DFT results

r2SCAN+rVV10 run on Th3Sb4 [I-43d], at 300 K finished: phonon frequency below which 50% of the heat is carried for a grain size of 100 nm = 51 cm^-1, phonon frequency below which 90% of the heat is carried for a grain size of 100 nm = 94 cm^-1
r2SCAN+rVV10 run on C8H16Cu4I4S4 [P4/n] finished: shortest C–H distance = 1.09 Å, shortest C–S distance = 1.82 Å, shortest Cu–S distance = 2.25 Å, shortest Cu–I distance = 2.58 Å
GW (G₀W₀@r2SCAN) run on Ca4Bi6O13 [Pm], Na substituting for Ca, 1 in 8 finished: calculated widest gap in the density of states around E_F = 1.577 eV, calculated highest occupied to lowest unoccupied eigenvalue gap = 1.460 eV [measured: undoped Ca4Bi6O13 (Amm2): band gap = 2.82 eV (powder, diffuse reflectance)]
r2SCAN meta-GGA run on KAgZn2As2Se6 [I222] finished: atomic volume = 26.2 Å3/atom